DFT results

monoclinic RbS4SbSi in P21/m, No. 11
functional: DFT-HSE06
theoretical Eg^dir: 2.69 eV
theoretical band gap with SOC: 2.51 eV
theoretical lowest direct energy gap with spin–orbit effects: 2.66 eV

triclinic C13H10BrNO in P-1, No. 2
functional: DFT-HSE06
theoretical Eg^dir: 4.01 eV
theoretical band gap with SOC: 3.99 eV

triclinic Li6O12V5 in P1, No. 1
functional: DFT-HSE06
theoretical Eg^dir: 1.48 eV

monoclinic BiCl4Rb in C2/c, No. 15
functional: DFT-HSE06
theoretical Eg^dir: 4.55 eV
theoretical band gap with SOC: 3.55 eV
theoretical lowest direct energy gap with spin–orbit effects: 3.59 eV

CsAu2SbSe4 in I222
functional: DFT-HSE06
theoretical Eg^dir: 1.60 eV
theoretical band gap with SOC: 1.57 eV
theoretical lowest direct energy gap with spin–orbit effects: 1.57 eV

SiO2 in C2221
functional: DFT-HSE06
theoretical Eg^dir: 7.48 eV
theoretical band gap with SOC: 7.48 eV
experiment: SiO2 (P42/mnm): optical gap = 8.75 eV (single crystal, 290 K, optical absorption threshold); SiO2 (amorphous): band gap = 8.9 eV (approximate)

triclinic Cr3FeO24P6 in P1, No. 1
functional: DFT-HSE06
theoretical Eg^dir: 0.43 eV

monoclinic Ag2F8NaSn in P2/m, No. 10
functional: DFT-HSE06
theoretical Eg^dir: 1.22 eV
theoretical band gap with SOC: 1.18 eV

triclinic Na4Cu(P3O9)2·4H2O in P-1, No. 2
functional: DFT-r2SCAN
theoretical Eg^dir: 1.67 eV

triclinic CaO7P2V in P-1, No. 2
functional: DFT-HSE06
theoretical Eg^dir: 4.23 eV

Al2SnTe in I-42d
functional: DFT-HSE06
theoretical Eg^dir: 1.74 eV
density: 4.11 g/cc
formation energy ΔEcp relative to the most competing phases: 74 meV per atom

orthorhombic As2CuGaK2 in Ibam, No. 72
functional: DFT-HSE06
theoretical Eg^dir: 1.55 eV